DFT results

At the r²SCAN level, PdPt2F9 (space group C2) shows a logarithmic volume derivative of the magnetic moment of 2.25 and a bulk modulus of 20.0 GPa.
At the r2SCAN+rVV10 level, MgO (100) (Fm-3m) on top of CuGaS<sub>2</sub> (110) (I-42d) shows a work of separation of 0.438 J/m2, a minimum atom–atom distance between film and substrate of 1.92 angstrom and a dipole potential step across the interface of -1.23 eV.
At the r²SCAN level, Ba5V2O4S8 (space group Cmce) shows an E_above_hull of 0.0 meV atom⁻¹, an energy of cohesion of 5.09 eV/atom and a ρ<sub>calc</sub> of 4.01 g/cm3.
At the r²SCAN level, monoclinic AuRuO<sub>2</sub> (space group C2/m) shows a formation energy from the elements of -0.85 eV/atom.
According to r2SCAN+rVV10, monoclinic K<sub>4</sub>HBrCl<sub>2</sub> (space group P2/m) has a ⟨V<sub>Bader</sub>⟩(K) of 22.6 Å3, a ⟨V<sub>Bader</sub>⟩(H) of 27.7 Å3, a ⟨V<sub>Bader</sub>⟩(Br) of 44.8 Å3 and a ⟨V<sub>Bader</sub>⟩(Cl) of 39.6 Å3.
According to r2SCAN shifted to the HSE06 gap, cubic Lu<sub>2</sub>ZnO<sub>4</sub> (space group Fd-3m) has a direct optical absorption onset E<sub>onset</sub> at 10 μm⁻¹ of 6.06 eV, a coefficient of direct absorption for 589 nm light of 0.00 per μm and an ideal solar conversion efficiency of a 0.5 micron thick PV cell without phonon-assisted absorption of 0.0 %.
According to r2SCAN+U, an orthorhombic MnO<sub>2</sub>(110) slab (space group Pbcn) has a surface energy of 1.16 J/m2.
According to r2SCAN+U+rVV10, AgCrF7 (space group C2/m) has a formation energy from the elements of -1.95 eV/atom.
According to r²SCAN, sternbergite (AgFe<sub>2</sub>S<sub>3</sub>) has an E_above_hull of 6 meV atom⁻¹, an energy of cohesion of 4.01 eV/atom and a ρ<sub>calc</sub> of 4.24 g/cm3. Experimentally, it has a density of 4.303 g/cm³ (sternbergite, 298 K, X-ray cell volume).
According to r²SCAN, trigonal Sc<sub>3</sub>HfC<sub>2</sub>S<sub>2</sub> (space group P3m1) has an electronic density of states near the Fermi level (within about 0.2 eV) of 0.257 states/eV per atom.
At the LDA level, CdHg2ZnS4 (space group Cm) (-1.5% uniaxial strain along [100], other dimensions held) shows an E<sub>strained</sub> − E<sub>unstrained</sub> of 1.792 meV atom⁻¹ and a uniaxial tensile stress (negative in compression) of -1.655 GPa.
According to r2SCAN+rVV10, monoclinic La<sub>2</sub>Co (space group C2/m) (remark: elastically unstable) has an elastic tensor component C<sub>11</sub> of 41.3 GPa, an elastic tensor component C<sub>12</sub> of 24.5 GPa, an elastic tensor component C<sub>13</sub> of 16.9 GPa, an elastic tensor component C<sub>22</sub> of 90.6 GPa, an elastic tensor component C<sub>23</sub> of 21.4 GPa and an elastic tensor component C<sub>33</sub> of 70.2 GPa.
At the r²SCAN level, WMnCo2 (space group P4/mmm) shows a W 5d partial density of states at the Fermi level per eV per W atom of 1.30, a Mn 3d partial density of states at the Fermi level per eV per Mn atom of 0.35 and a Co 3d partial density of states at the Fermi level per eV per Co atom of 0.31.
According to r²SCAN, HfNb (space group Fd-3m) has an electronic density of states near the Fermi level (within about 0.2 eV) of 1.560 states/eV per atom, a Fermi velocity averaged over the Fermi surface of 4.283 10⁵ m/s, a ħω_p (directional average) of 6.852 eV and a direction-averaged ρλ of 5.371 10⁻¹⁶ Ω m².
At the r²SCAN level, LaPd2SiP (space group I4mm) shows an elastic tensor component C<sub>11</sub> of 204 GPa, an elastic tensor component C<sub>12</sub> of 80.3 GPa, an elastic tensor component C<sub>13</sub> of 97.8 GPa, an elastic tensor component C<sub>33</sub> of 201 GPa, an elastic tensor component C<sub>44</sub> of 71.0 GPa and an elastic tensor component C<sub>66</sub> of 53.2 GPa.
At the HSE06 level, monoclinic Ge<sub>7</sub>Si<sub>9</sub> (space group Pm) shows a theoretical band gap of 0.99 eV.
According to r²SCAN, orthorhombic Ti<sub>2</sub>Fe<sub>7</sub>Al<sub>2</sub>Si (space group Immm) has a theoretical band gap of 0.00 eV.
At the r²SCAN level, Sr14Ni7O27 (space group Immm) shows a bulk modulus B of 121 GPa.
According to HSE06 + SOC, electrons in pyrargyrite Ag<sub>3</sub>SbS<sub>3</sub> has a (PF/τ)_max (300 K, abs(S) ≥ 100 μV/K) of 11 ×10¹⁰ W/(m K² s).
According to r²SCAN, trigonal CsNb<sub>6</sub>S<sub>8</sub> (space group P-3) has a bulk resistivity times mean free path along the axis where the product is largest of 958 ×10⁻¹⁶ Ω m².
According to HSE06, MgSeO4 (space group Cmce) has a theoretical band gap of 5.24 eV.
At the r²SCAN level, La2Pd3ZnSn4 (space group P-4m2) shows a bare intraband plasma frequency ħω_p of 4.57 eV, a lowest of the three principal unscreened plasma energies of 3.41 eV, a lowest plasmon energy of 12.54 eV, a localized surface plasmon resonance quality factor −ε<sub>1</sub>/ε<sub>2</sub> at 633 nm of 0.12, a percentage of solar radiation absorbed by an opaque slab of 44 % and a daylight transmittance of a 10 nm film of 31 %.
At the MACE-MPA-0 (machine-learned potential) level, orthorhombic CdHgTe<sub>2</sub> (space group Pmm2) shows a lowest optical phonon frequency at Γ (imaginary shown as negative) of 21.41 cm^-1.
According to r2SCAN+rVV10, the 119Sn Mössbauer spectrum of tetragonal AuSn<sub>5</sub>Te<sub>4</sub> (space group I4/mmm) has a ⟨δ⟩ relative to CaSnO<sub>3</sub> or SnO<sub>2</sub> of 3.18 mm/s.
At the r2SCAN+SOC level, rhombohedral SrMgInZn (space group R3m) (on the lattice of SrMgAgZn) shows a theoretical band gap of 0.00 eV.
At the r2SCAN+rVV10 level, tetragonal Rb<sub>2</sub>KZnBr<sub>5</sub> (space group I4/mcm) shows an average Bader charge of Rb of 0.84 e, an average Bader charge of K of 0.89 e, an average Bader charge of Zn of 1.01 e and an average Bader charge of Br of -0.72 e.
According to HSE06, monoclinic Cu<sub>2</sub>ZnSiTeS<sub>3</sub> (space group Cm) (temperature: 300) has a lattice thermal conductivity (LTC) along the highest-LTC direction, HSE06-BTE, 300 K of 5.32 W/m-K, an average isotopically pure lattice thermal conductivity at 300 K (BTE, HSE06) of 4.77 W/m-K, a Γ<sub>4ph</sub>/Γ<sub>total</sub> of heat-carrying modes (300 K, BTE, HSE06) of 12.4 %, a phonon mean free path at 50% cumulative lattice thermal conductivity at 300 K (BTE, HSE06) of 116.6 nm, a BTE-calculated a-axis lattice thermal conductivity κ<sub>L</sub> at T = 300 K at the HSE06 level of 5.31 W/m-K and a b-axis lattice thermal conductivity at 300 K (HSE06, phonon BTE) of 4.27 W/m-K.
At the r²SCAN level, cubic Sc<sub>2</sub>RuAu (space group Fm-3m) shows a theoretical band gap of 0.00 eV.
At the r²SCAN level, Y4Pd12Si (space group Im-3m) shows a ⟨V<sub>Bader</sub>⟩(Y) of 13.7 Å3, a ⟨V<sub>Bader</sub>⟩(Pd) of 19.0 Å3 and a ⟨V<sub>Bader</sub>⟩(Si) of 9.2 Å3.
At the LDA level, rhombohedral TlYTe<sub>2</sub> (space group R3m) shows a lowest optical phonon frequency at Γ (imaginary shown as negative) of 49.73 cm^-1.
At the LDA level, perovskite-type CeRh<sub>3</sub>B shows a theoretical band gap of 0.00 eV. Measurements on it find a band gap of 0 eV (a metal, no gap).
At the r²SCAN level, hexagonal U<sub>3</sub>NiRu<sub>2</sub>Al<sub>3</sub> (space group P-62m) shows a Ru NQCC (absolute value) of 159 MHz, a max. NQR freq. (Ru) of 46.9 MHz, an EFG V<sub>zz</sub> (Al) of -0.60 ×10²¹ V/m², an EFG asymmetry parameter η at the Al site of 0.74, an Al NQCC (absolute value) of 2.14 MHz and a max. NQR freq. (Al) of 0.592 MHz.